Computed values

* C12H11Cl3CoN6 in P-1, triclinic, at 3 GPa: r2SCAN+D3(BJ) lattice parameter along the a axis 6.170 angstrom, b-axis length 9.524 angstrom, lattice parameter c 11.81 angstrom, theoretical density 2.020 g cm⁻³, average nearest-neighbour interatomic distance 1.243 angstrom, distance from chlorine to the closest atom in its first coordination shell 2.011 angstrom; vs measured: C12H11Cl3CoN6 (P-1): a = 6.717, b = 9.674, c = 12.513 Å (single crystal, 100 K, single-crystal X-ray diffraction, on the paper's own axes)
* HfTa2Nb2C5 in R-3m, rhombohedral, Zr_Ta defect, on 1 of 8 sublattice sites: hybrid DFT (HSE06) ΔE_sub -0.71 eV
* Cd2TeSe in P3m1, trigonal: r2SCAN + spin-orbit coupling (remark: The undoped crystal's own electrons and holes change the coefficient by 10 μV/K or more up to 10¹⁸ per cm³ at 600 K and up to 10¹⁹ at 900 K, and the second set's often at heavier doping and lower temperature too. Those values, of which some even have their sign reversed, hang on the gap, and on giving electrons and holes the same relaxation time. r2SCAN usually makes a gap too narrow. HSE06 gives these bands a gap of 0.78 eV) a-axis Seebeck coefficient αa (undoped, T = 300 K) -272 μV/K, a-axis Seebeck coefficient αa (undoped, T = 600 K) -164 μV/K, a-axis Seebeck coefficient αa (undoped, T = 900 K) -123 μV/K, undoped thermopower at 300 K with ∇T along c -778 μV/K, undoped thermopower at 600 K with ∇T along c -434 μV/K, undoped thermopower at 900 K with ∇T along c -318 μV/K
* RbKSb2S4 in C2, monoclinic, +0.8% equibiaxial strain in (001): PET-OMat-S+D3(BJ) (machine-learned potential) wavenumber of the lowest-lying optical phonon at the Brillouin zone centre (negative if imaginary) 44.47 cm^-1
* Mg6Ni2Ag in P-3m1, trigonal: DFT (LDA) (remark: doubtful: it includes the strain energy of another functional's geometry) E_f -0.05 eV atom⁻¹
* KMnF4·H2O in C2/c, monoclinic: r2SCAN+U number of electrons in occupied 1s states per H atom 0.3, barycentre of the filled part of the H 1s band referenced to the valence band edge Ev -7.58 eV, number of electrons in occupied 2p states per F atom 5.7, barycentre of the filled part of the F 2p band referenced to the valence band edge Ev -3.71 eV
* α-CdP2, V_P defect, 4a site at (0.01, 0.73, 0.15): hybrid DFT (HSE06) ε(0/1+) − Ev 1.03 eV, Ec − ε(0/1+) 1.08 eV, ε(1-/0) − Ev 1.12 eV, Ec − ε(1-/0) 1.00 eV, ε(2-/1-) − Ev 1.98 eV, Ec − ε(2-/1-) 0.13 eV
* TlAg3HfTe4 in P-43m, cubic: r2SCAN+rVV10 Bader volume averaged over Tl sites 36.3 Å3, Bader volume averaged over Ag sites 26.8 Å3, Bader volume averaged over Hf sites 16.7 Å3, Bader volume averaged over Te sites 43.8 Å3
* FeSnF4 in P2_1/c, monoclinic: r2SCAN+U E(VB) − E(VB−1) in the spin channel of the valence-band maximum 0.94 eV
* melt-quenched amorphous Si–P–Y–O (21.9 at.% Si, 8.4 at.% P, 1.9 at.% Y and 67.7 at.% O): DFT (r2SCAN) (remark: a learned potential made the glass) static relative permittivity 4.541
* Mg3CdO4 in C2/m, monoclinic: mBJ hole effective mass (harmonic mean over directions) 1.408 m_0
* VF5 in P2_1, monoclinic: r2SCAN+rVV10 energy above the hull (EAH) 0.0 meV atom⁻¹, cohesive energy of the solid 4.51 eV atom⁻¹, theoretical density 3.15 g cm⁻³
* Fm-3m Cu(100) grown on Pca2_1 ZrO2(100): r2SCAN+rVV10 (remark: this method failed a lab check: work of separation) work of separation per unit area 1.14 J/m2
* melt-quenched amorphous Si–Sr–Ca–O (28.6 at.% Si, 4.3 at.% Sr, 2.9 at.% Ca and 64.3 at.% O): r2SCAN+rVV10 (remark: a learned potential made the glass; this method failed its lab check; its conductivities tend to be low) κAF(600 K) 0.944 W m-1 K-1
* Cd0.938Sn0.062S in P6_3mc, hexagonal, random mixed crystal: r2SCAN+rVV10 average nearest-neighbor distance d(Cd–S) 2.54 angstrom, average nearest-neighbor distance d(Sn–S) 2.74 angstrom
* C6H8N4O2 in P2_1/c, monoclinic: r2SCAN+rVV10 elastic tensor component C46 -3.6 GPa